Within PET-OMAD-S (machine-learned potential), monoclinic CsK2La3S6 (C2/m, #12) is found to have an average volume per atom of 29.4 A^3/atom.
Within DFT-r2SCAN, SrAuSb (P63/mmc) is found to have a crystallographic density Dx of 7.96 g/cc, an energy relative to the most stable decomposition products of -132 meV per atom, an E_coh per atom of 3.59 eV atom⁻¹ and a Fermi-level density of states of 0.02 per eV per atom.
tetragonal RbLiS (P4/nmm, #129) was studied in PBEsol, fully quasi-harmonic, where its full-QHA αV/3 at 300 K (PBEsol) equals 35.5 ppm/K.
Within PET-OMAD-S (machine-learned potential), cubic NbRu2Ta (Fm-3m, #225) (remark: doubtful: the cell is unstable against strain in DFT) is found to have an elastic modulus C11 of 246.9 GPa, an elastic modulus C12 of 249.6 GPa and an elastic modulus C44 of 74.22 GPa.
hexagonal beryllium (Be) (P6_3/mmc, #194) (-2.4% uniaxial strain along [0001]) was studied in optB88-vdW, where its electronic density of states near the Fermi level (within about 0.2 eV) equals 0.065 states/eV per atom, its direction-averaged Drude plasma frequency equals 5.968 eV, its in-plane Drude plasma frequency equals 6.354 eV, its bare c-axis plasma frequency ωp,c equals 5.109 eV, its orientation-averaged ρλ product equals 17.55 10⁻¹⁶ Ω m² and its basal-plane resistivity scaling figure of merit (ρ0λ) equals 15.94 10⁻¹⁶ Ω m².
Within r2SCAN+D4, orthorhombic boron nitride (BN) (Imm2, #44) (remark: without LO-TO splitting) is found to have a highest phonon wavenumber at q = 0 (without LO–TO splitting) of 1390 cm^-1. When BN (hexagonal, AA' stacking, P63/mmc) is measured, the highest zone-centre phonon is 1367 cm⁻¹ (infrared spectroscopy).
Rb2ZnCrF6 (P4/mmm) was studied in r2SCAN+U, where its average volume per atom equals 14.5 A^3/atom.
Within PW91, tetragonal CoNiRhAl (I-4m2, #119) is found to have a calculated band gap of 0.00 eV.
tetragonal Ti2AgAl (I4/mmm, #139) was studied in DFT (LDA), where its electronic density of states near the Fermi level (within about 0.2 eV) equals 1.273 states/eV per atom, its average band velocity magnitude at EF equals 3.273 10⁵ m/s and its largest local spin magnetic moment μ_spin equals 0.000 μB.
CsYTe2 (P63/mmc) was studied in r2SCAN+rVV10, where its Fröhlich αe equals 1.53, its large-polaron binding energy Ep (electrons) equals 31.5 meV, its Fröhlich coupling constant for holes equals 1.96, its large hole polaron binding energy equals 39.2 meV, its ⟨ħω_LO⟩ equals 20 meV and its ε_static (polaron model input) equals 11.2.
rock-salt rubidium iodide (Fm-3m, #225) (at 1 GPa) was studied in DFT-PBEsol, where its electron effective mass m* equals 0.31 m0. In the lab, RbI (Fm-3m) at ambient pressure shows an electron mass of 0.72 m_e (polaron mass, cyclotron resonance).
rhombohedral Na2(N3)Cl (R-3m, #166) was studied in DFT-HSE06, where its calculated band gap equals 5.70 eV.